We ran PBE on ZrNiBi (space group F-43m) and found that its total magnetic moment per atom is 0.00 μB per atom. We ran r2SCAN on Fe4BaCsP4 (space group P4/mmm, #123) and found that its highest magnetic moment on any atom is 2.55 Bohr magnetons, its saturation magnetisation μ_0M_s is 0.00 T, its abs(P(EF)) is 0.0 % and its energy of the lowest non-ferromagnetic order relative to the ferromagnetic state is -178 meV per magnetic atom. When ZrRbCl5 (space group C2/m, #12) is calculated with HSE06, the computed E_gap is 4.07 eV. When Hf2Au (space group I4/mmm) is calculated with PET-OMAD-S (machine-learned potential), the lowest q = 0 optical phonon frequency ν_opt (minus sign if imaginary) is 83.53 1/cm. When Cs4MnS4 (space group P-1) (compare: mixture) is calculated with RPBE, the volume calculated with the RPBE functional is 40.73 A^3/atom, the ΔEf (RPBE) is -0.912 eV/atom and the maximum local magnetic moment (RPBE) is 3.99 Bohr magnetons. We ran PET-MAD-S 1.6 (machine-learned potential) on W7Ta (space group P-4m2) and found that its lowest q = 0 optical phonon frequency ν_opt (minus sign if imaginary) is 105.9 1/cm. We ran HSE06 on FeLiNa2F6 (space group Fm-3m, #225) and found that its computed E_gap is 5.11 eV. When ZrTiW2N4 (space group I-4m2) (on the lattice of ZrTiNb2N4) is calculated with PBE, the electronic DOS in a window of about ±0.2 eV centered on the Fermi energy is 0.580 states/eV per atom. When PtNi3HfSi (space group P3m1) is calculated with vdW-DF2, the electronic DOS in a window of about ±0.4 eV centered on the Fermi energy is 0.659 states/eV per atom. When CaSn (space group Cmcm) is calculated with PBEsol, the Debye temperature ΘD from the average sound velocity is 248.7 K. When Ca in 400 nm of Ga19In17N36, doped to 1e17 cm⁻³ is calculated with VASP (PBE+U), the trap level above the valence band edge is 0.4879 eV and the solar cell efficiency is 17.4 %. We ran PBEsol on hafnium germanate (HfGeO4) (space group Cmmm, #65) and found that its lowest q = 0 optical phonon frequency ν_opt (minus sign if imaginary) is 132.1 1/cm, its average electronic part of the relative permittivity is 4.686 and its directionally averaged long-wavelength refractive index is 2.165. Experimentally, CdS (P63mc) has a bulk modulus of 62 GPa. When cubic cadmium sulphide (space group F-43m, #216) is calculated with PET-OMAD-S (machine-learned potential), the K0 is 60 GPa. We ran r2SCAN on Ga3In (space group R-3m, #166) and found that its ΔEf is 0.09 eV/atom. We ran r2SCAN on Nb5Bi4 (space group I4/m) and found that its density ρ is 10.46 g/cm3, its cohesive energy Ec is 4.63 eV/atom and its density of states at the Fermi energy is 0.49 per eV per atom. We ran SCAN on KSe3Br (space group R3m) (remark: doubtful) and found that its direction-averaged hole mass mh (harmonic mean) is 2.096 m_e. When WScB4 (space group Pmmm, #47) is calculated with r2SCAN, the density ρ is 8.27 g/cm3, the cohesive energy Ec is 6.78 eV/atom and the density of states at the Fermi energy is 0.29 per eV per atom. Measurements on SrAl2O4 (P21) find a volume of 13.71 Å³/atom (diffraction). When SrAl2O4 (space group I-4) is calculated with r2SCAN, the V/N is 14.6 A^3/atom. We ran PBEsol+DMFT at 600 K on TcTiPb2O6 (space group Amm2, #38) (double counting: following, kelvin: 600) and found that its relative DMFT spectral weight of the magnetic ions at the poorer gap edge (taken as 0 for no gap or a gap set by a wide band) is 67 %. We ran vdW-DF2 on the (010) surface of PdSeS (space group P21/c) (11.4 Å film) (remark: doubtful: it includes the strain energy of another functional's geometry) and found that its E_surf is 0.58 J/m^2. We ran r2SCAN+rVV10 on ReSnF8 (space group P4/mmm, #123) and found that its total magnetic moment per atom is 0.00 μB per atom. We ran r2SCAN on MnCd2GeO5 (space group P4/nmm, #129) and found that its largest single-site spin moment (m_max) is 4.500 Bohr magnetons. When Mn3Ge (space group Pm-3n) is calculated with r2SCAN, the density ρ is 7.04 g/cm3, the decomposition energy ΔEd (compound minus competing phases) is 75 meV atom⁻¹, the cohesive energy Ec is 3.47 eV/atom and the density of states at the Fermi energy is 0.57 per eV per atom. When PbBaSe2 (space group P4/mmm, #123) is calculated with PBEsol, the density ρ is 6.527 g/cm3, the average nearest-neighbor distance ⟨dNN⟩ is 3.172 angstrom, the Ba–neighbour distance averaged over the 6 closest atoms is 3.173 angstrom and the Pb–neighbour distance averaged over the 6 closest atoms is 3.173 angstrom.